First-principles data

Task: estimate the r²SCAN+D3(BJ) result for monoclinic C3H4I2O2 [P21/c] (1 GPa).
Answer: atomic volume 15.0 Å3/atom
When C3H4I2O2 (P21/c) at ambient pressure is measured, the volume is 16.35 Å³/atom (130 K, diffraction).

Task: estimate the r²SCAN result for hexagonal Ti4GeC2As [P-6m2].
Answer: second-order elastic constant C11 298 GPa, second-order elastic constant C12 94.8 GPa, second-order elastic constant C13 110 GPa, second-order elastic constant C33 320 GPa and second-order elastic constant C44 138 GPa

Q: What does HSE06+SOC give for mobile holes (h⁺) in simmonsite AlLiNa2F6 (remark: The holes are so heavy that they may hop rather than move in bands, which the calculation assumes)?
A: The maximum S²σ/τ at 300 K is 13 ×10¹⁰ W/(m K² s), the maximum S²σ/τ at 600 K is 12 ×10¹⁰ W/(m K² s) and the maximum S²σ/τ at 900 K is 12 ×10¹⁰ W/(m K² s).

Q: What does HISS give for a neutral Cl vacancy defect (Vac_Cl) in monoclinic SnNaF2Cl [P21/m] (30-atom host supercell)?
A: The theoretical maximum gap around the Fermi energy is 2.382 eV, the theoretical E_LUMO − E_HOMO is 1.650 eV, the total spin magnetic moment of the cell is 1 Bohr magnetons and the maximum site-projected spin moment is 0.112 Bohr magnetons.

Task: estimate the r²SCAN result for cubic Au4GeBi [F-43m].
Answer: DOS at the Fermi level 0.39 per eV per atom

Q: What does r²SCAN+SOC give for electrons in Cd5OS4 [I-4m2]?
A: The thermopower S with 1e+18 carriers/cm³ at 300 K is -250 μV/K, the thermopower S with 1e+19 carriers/cm³ at 300 K is -93 μV/K and the thermopower S with 1e+20 carriers/cm³ at 300 K is -26 μV/K.

Q: What does r²SCAN give for orthorhombic intermetallic CaGaAl2 [Pnma]?
A: The interband part of Im ε(ω) at a photon energy of 3 eV is 21 and the interband part of Im ε(ω) at a photon energy of 5 eV is 5.7.

Task: estimate the r²SCAN result for rhombohedral intermetallic ZrW2Fe9 [R-3m].
Answer: size of the spin moment per zirconium atom with spin-orbit interaction included 0.45 Bohr magnetons and net μ_spin (SOC) 20.61 μB per formula unit